First-principles data

monoclinic BaMgCoF6 [C2/c] by r²SCAN+U => magnetic moment per atom 0.33 μ_B/atom
LiScNpS4 [Imma] by r²SCAN => magnetic moment per atom 0.00 μ_B/atom
monoclinic CoNi2Cu5 [C2/m] by SCAN => magnetic moment per atom 0.30 μ_B/atom
monoclinic Fe2PdI8 [C2/m] by r²SCAN+U+rVV10 => magnetic moment per atom 0.00 μ_B/atom
Cs3PuCl7 [Cm] by r²SCAN+U => magnetic moment per atom 0.36 μ_B/atom
hexagonal Hf3Mn2In3 [P-62m] by r²SCAN => magnetic moment per atom 0.61 μ_B/atom
cubic FeN [F-43m] by r²SCAN+rVV10 => magnetic moment per atom 0.00 μ_B/atom
CsCrAs2O7 [P21/c] by r²SCAN+U => magnetic moment per atom 0.00 μ_B/atom
tetragonal Ir2Al3 [I4/mmm] by r²SCAN (remark: the magnetic order is undecided) => magnetic moment per atom 0.00 μ_B/atom
rhombohedral VCrO2 [R-3m], on the lattice of VMoO2 by AM05 => magnetic moment per atom 0.77 μ_B/atom
SrCoSi3 [I4mm] by r²SCAN => magnetic moment per atom 0.00 μ_B/atom
KCaMnCl5 [C2/c] by r²SCAN+U+rVV10 => magnetic moment per atom 0.62 μ_B/atom
monoclinic AuCr3O8 [C2/m] by r²SCAN+U => magnetic moment per atom 0.00 μ_B/atom
FeMn4 [I4/m], on the lattice of FeNi4 by GGA-PBEsol => magnetic moment per atom 0.10 μ_B/atom
Sc2TiCo5B2 [P4/mbm] by r²SCAN => magnetic moment per atom 0.02 μ_B/atom
IrCr2AsO8 [Cmmm] by r²SCAN (remark: doubtful) => magnetic moment per atom 0.33 μ_B/atom
Nb3CrN3 [Immm] by DFT-LDA => magnetic moment per atom 0.00 μ_B/atom
tetragonal MnFe2MgN [P4/mmm], +2% biaxial strain in the (001) plane, other dimensions held by WC => magnetic moment per atom 0.86 μ_B/atom
rhombohedral Tl2(CN2)3 [R-3c] by HSE => magnetic moment per atom 0.00 μ_B/atom
hexagonal ZrFe3B2 [P6/mmm] by r²SCAN => magnetic moment per atom 0.00 μ_B/atom
orthorhombic C6H15Cl3CuN2O [Pna21], at 0.5 GPa by r²SCAN+D3(BJ) => magnetic moment per atom 0.04 μ_B/atom
XA-type Fe2CoSi by PBE0 (remark: in its own antiferromagnetic order) => magnetic moment per atom 0.00 μ_B/atom [measured: saturation moment per atom = 1.248 μB (inverse Heusler Xa (Hg2CuTi type))]
tetragonal EuHAt [P4/nmm] by r²SCAN+rVV10 => magnetic moment per atom 2.33 μ_B/atom
orthorhombic Ni2AsPO8 [Imm2] by HSE => magnetic moment per atom 0.17 μ_B/atom